In the laboratory, Li3NbO4 (C2/m, Z = 2, 300 K, diffraction) shows a volume of the unit cell of 151.7 Å³. According to lab measurements, Na (bcc, Im-3m, 2 atoms per cell, at low temperature) has a volume of the unit cell of 75.42 Å³. According to lab measurements, Sm (R-3m, hexagonal axes, 9 atoms per cell) has a volume of the unit cell of 298.1 Å³. According to lab measurements, NpAl2 (Fd-3m, Z = 8, X-ray diffraction) has a volume of the unit cell of 471.8 Å³.